Calculated properties

compound	space group	theory	atomic volume [Å^3/atom]	expt.
LaBr3	P63/mmc	PBEsol	27.9	LaBr3 (P63/m): volume 30.98 Å³/atom (diffraction)